{"formula": "B32 NaIn", "xc": "r²SCAN+SOC", "remark": "The undoped crystal's own electrons and holes change the coefficient by 10 μV/K or more up to 10²¹ per cm³ at 300 K, up to 10²¹ at 600 K and up to 10²¹ at 900 K, and the second set's often at heavier doping and lower temperature too. Those values, of which some even have their sign reversed, hang on the overlap, and on giving electrons and holes the same relaxation time. r2SCAN can close a real gap. HSE06 gives these bands no gap", "intrinsic Seebeck coefficient at 300 K [μV/K]": -13, "intrinsic Seebeck coefficient at 600 K [μV/K]": -24, "intrinsic Seebeck coefficient at 900 K [μV/K]": -33}
{"formula": "Li₂VHO₂", "sg": "No. 164", "xc": "r²SCAN shifted to the HSE06 gap", "computed absorption threshold measured from the band-gap energy [eV]": 0.46, "photon energy hν at the 10 per micron onset of direct absorption [eV]": 2.98, "absorption coefficient at 589 nm from direct transitions [per μm]": 0.00, "ideal solar cell efficiency for a 0.5 μm thick absorber with direct absorption only [%]": 4.0}
{"formula": "YZrPb", "sg": "P4/nmm", "xc": "r2SCAN", "average atomic basin volume of yttrium from Bader analysis [Å3]": 18.2, "average atomic basin volume of zirconium from Bader analysis [Å3]": 22.1, "average atomic basin volume of lead from Bader analysis [Å3]": 40.4}
{"formula": "Cu₈Ge₂Si", "sg": "No. 71", "xc": "r2SCAN", "width of the hyperbolic region [eV]": 0.00, "avg. Im ε_inter for λ from 800 to 2500 nm": 40}
{"formula": "cobalt silicide Co₃Si₄", "sg": "No. 12", "xc": "r2SCAN", "density of states at the Fermi energy [per eV per atom]": 0.59}
{"formula": "magnesium manganese scandium sulfide Mg₂MnSc₃S₈", "sg": "No. 12", "xc": "r2SCAN", "E_above_hull [meV atom⁻¹]": 33, "cohesive energy Ec [eV/atom]": 4.82, "mass density [g/cm3]": 2.78}
{"formula": "AlOCl", "sg": "Pmmn", "xc": "vdW-DF2", "E_form [eV/atom]": -2.66, "experimental value": "formation enthalpy -794.8 kJ/mol (powder, 298 K, solution calorimetry)"}
{"formula": "InAl₄P₄N", "sg": "No. 44", "xc": "PBEsol", "remark": "doubtful", "static k value": 12.2}
{"formula": "Nb₂Co₃Al₃ intermetallic", "sg": "No. 99", "case": "+2.25% uniaxial strain along [110]", "xc": "revTPSS", "DOS near EF (about ±0.2 eV) [states/eV per atom]": 0.709}
{"formula": "VPd₉Bi₂ intermetallic", "sg": "No. 123", "xc": "r2SCAN", "magnetization M [μ_B/atom]": 0.00}
{"formula": "molybdenum cobalt silicide MoCo₃Si₄", "sg": "No. 146", "xc": "GFN1-xTB (tight binding)", "min. optical phonon freq. at Γ (imag. as negative) [cm^-1]": 81.52}
{"formula": "AlGaNP", "sg": "No. 1", "xc": "HSE06+D3(BJ)", "formation energy referenced to the R3m phases of Al₂NP and Ga₂NP [meV atom⁻¹]": -18.91}